Q: What does r2SCAN give for EuMg₂F₆ (Fm3̄m)?
A: The magnetization M is 0.8 μ_B/atom.

Task: estimate the HSE06 result for RbPSe₂ (Imm2).
Answer: calculated minimum direct energy gap 2.20 eV, density 2.62 g/cm3 and formation energy ΔE_cp relative to the most competing phases 206 meV per atom

Task: estimate the PBEsol+D3(BJ) result for ordered K₂Te₀.₇₅Se₀.₂₅ (Pm3̄m).
Answer: Voigt–Reuss–Hill shear modulus 7.80 GPa, E_Hill 20.83 GPa, Γ-point frequency of the computational cell's topmost phonon branch 162.5 cm⁻¹, excess enthalpy over a mechanical mixture of Fm3̄m K₂Te and Fm3̄m K₂Se 6.051 meV per atom, ν_H 0.335 and longitudinal wave speed c_L in a polycrystal 3.398 km s⁻¹

Q: What does r²SCAN+D3(BJ) give for a sheet of CdTeMoO6 (P-421m) (1 layer)?
A: The cleavage energy is 0.6 J m-2.

Q: What does r²SCAN+rVV10 give for Na₃YBi₂ (P3̄m1)?
A: The largest principal effective mass of holes is 1.06 mₑ, the VB1–VB2 splitting at the VBM is 0.60 eV, the smallest vertical gap to the next band up among states near the conduction band edge is 0.52 eV, the minimum VB1–VB2 splitting over states near the VBM is 0.35 eV, the mean effective mass m* of the heavier charge carrier is 0.56 mₑ and the contrast in directionality between electrons and holes is 66.0.

Q: What does HSE06 give for La₂Al₃I₁₂Cl₃ (R32)?
A: The calculated minimum direct energy gap is 4.46 eV.

Q: What does r2SCAN give for NbO₂F (Cc)?
A: The electronic contribution to the dielectric constant is 4.59.

Task: estimate the r²SCAN+U result for Ni₂Fe₃F₁₂ (C2/m).
Answer: density 4.16 g/cm3

Q: What does PBE give for HfZrTi₂N₄ (P4mm)?
A: The calculated VBM–CBM gap is 0.0 eV.

Task: estimate the r2SCAN result for Re₂Rh₂Ir (Cmcm).
Answer: density 18.19 g/cm3, cohesive energy of the solid 6.84 eV atom⁻¹ and D(E_F) 0.68 per eV per atom

Q: What does PBEsol give for hcp Zn (P6₃/mmc)?
A: The lowest zone-center optical phonon frequency (negative if imaginary) is 73.13 cm⁻¹.

Task: estimate the LDA result for InTe (Fm3̄m) (under an applied pressure of 6 GPa).
Answer: calculated VBM–CBM gap 0.0 eV
In the lab, InTe (tetragonal TlSe-type, I4/mcm) at ambient pressure shows a band gap of 0.4 eV (77 K, scanning tunnelling spectroscopy).